First-principles data

## TaNb2MoCo2 in Fmm2, #42
DFT-r2SCAN results
resistivity times mean free path along worst axis: 16.0 ×10⁻¹⁶ Ω m²

## non-crystalline gallium zinc indium tin oxide (Zn/(Ga+Zn+In+Sn) = 0.23, In/(Ga+Zn+In+Sn) = 0.22, Sn/(Ga+Zn+In+Sn) = 0.07)
r2SCAN with HSE06's shift results
remark: a learned potential made the glass
refractive index at 633 nm: 1.979

## SrPdScSe3 in Cmcm, #63
DFT-r2SCAN results
absorption of a small sphere in water (400 to 700 nm): 12 μm²/μm³
absorption of a small sphere in water (700 to 1350 nm): 7.1 μm²/μm³

## Fe3Ni13 in Amm2, #38
DFT-r2SCAN results
mean Bader basin volume (Fe): 10.3 Å³
mean Bader basin volume (Ni): 10.9 Å³

## topaz-OH (Al2SiO4(OH)2) in Pnma, #62
LAK results
formation energy: -2.60 eV per atom

## SrGaSbO5 in C2/c, #15
DFT-r2SCAN results
field gradient Vzz (Sr): 12.7 ×10²¹ V/m²
field gradient's asymmetry (Sr): 0.12
quadrupole coupling size (Sr): 94.0 MHz
highest NQR line (Sr): 15.7 MHz
field gradient Vzz (Ga): 2.38 ×10²¹ V/m²
field gradient's asymmetry (Ga): 0.76

## CuMg2IrO6 in P21/c
DFT-r2SCAN results
elastic constant (C46): -11.0 GPa

## MnFe2Ir in I4/mmm, #139
DFT-r2SCAN results
states at Fermi level with spin-orbit coupling: 0.50 per eV per atom
cohesive energy with spin-orbit coupling: 4.87 eV/atom

## Cu2CdSiS4 in Pc
DFT-r2SCAN results
volume: 19.2 Å³ per atom
measured: Cu2CdSiS4 (Pmn21): volume = 19.24 Å³/atom (diffraction)

## NaLiMnCl6 in P312
r2SCAN+U shifted to the HSE06 gap results
refractive index at long wavelengths: 2.01
electronic permittivity: 4.02
refractive index at 589 nm: 2.30
birefringence at long wavelengths: 0.055
birefringence at 589 nm: 0.144
onset of direct absorption at 1 per μm: 2.29 eV

## CsMnPO3F3 in P21, #4
r2SCAN+U shifted to the HSE06 gap results
refractive index at 589 nm (at 32° from a): 1.58
refractive index at 589 nm (along b): 1.61
refractive index at 589 nm (at 42° from c): 1.63

## V2CoNi in P4/mmm, #123
DFT-r2SCAN results
field gradient Vzz (V): 1.06 ×10²¹ V/m²
field gradient's asymmetry (V): 0.07
quadrupole coupling size (V): 1.33 MHz
highest NQR line (V): 0.284 MHz
field gradient Vzz (Co): 0.22 ×10²¹ V/m²
field gradient's asymmetry (Co): 0.00

## TaPt2Zn in P4/mmm, #123
DFT-r2SCAN results
states at the Fermi level per eV per atom of its element (Ta 5d): 0.66
states at the Fermi level per eV per atom of its element (Pt 5d): 0.20
states at the Fermi level per eV per atom of its element (Zn 3d): 0.006

## K2HfH6 in P-62m, Hf on K's site
DFT-HSE06 results
transition level above valence band (+3/+2): 2.65 eV
transition level below conduction band (+3/+2): 2.23 eV
transition level above valence band (+2/+1): 3.40 eV
transition level below conduction band (+2/+1): 1.49 eV
transition level above valence band (+1/0): 3.50 eV
transition level below conduction band (+1/0): 1.39 eV

## anatase titanium(IV) oxide in I41/amd, #141, oxygen–titanium divacancy
DFT-HSE06 results
binding energy (positive if they attract) (Fermi level at the conduction band's bottom): 1.47 eV

## BaSrFe4O8 in P-31m
r2SCAN+U results
remark: without LO-TO splitting
highest zone-center phonon frequency: 813 cm⁻¹

## Zr7O11N2 in P1, #1
DFT-HSE06 results
formation energy: -3.23 eV per atom

## TaVO4 in C2/m, #12
r2SCAN+U results
volume: 12.8 Å³ per atom

## KAu(IO3)4 in C2, #5, (100) slab, a half layer of O termination above a half layer of O and I, from the bulk band edges
DFT-HSE06 results
surface electron affinity: 5.16 eV

## IrNb3(PO4)6 in R3, #146
DFT-r2SCAN results
electron density of states mass: 8.4 m_e
effective density of conduction states at 300 K: 6.1e+20 per cm³
distance to the next conduction band: 0.00 eV
hole density of states mass: 37 m_e
effective density of valence states at 300 K: 5.7e+21 per cm³
distance to the next valence band: 0.00 eV

## BeGeN2 in I-42d, #122, germanium on the nitrogen site
r2SCAN with HSE06 band edges results
zero phonon line (hole capture at charge -1): 2.99 eV
relaxation energy (hole capture at charge -1): 0.59 eV
mean phonon energy (hole capture at charge -1): 92 meV
lower bound on the Huang Rhys factor (hole capture at charge -1): 6.3
classical barrier to nonradiative capture (hole capture at charge -1): 2.46 eV
emission peak if radiative (hole capture at charge -1): 2.40 eV

## amorphous Ta86Ti8Ga6 oxide
DFT-r2SCAN results
remark: a learned potential made the glass
static dielectric constant: 17.663

## In2S2Te in R3m, #160, -1.5% strain applied along the [0001] axis
DFT (LDA) results
density of states within about 0.2 eV of the Fermi level: 0.253 states/eV per atom

## Lu3Cu4Si4 in Immm
DFT-r2SCAN results
permittivity at 633 nm (ε1): 8.1
permittivity at 633 nm (ε2): 21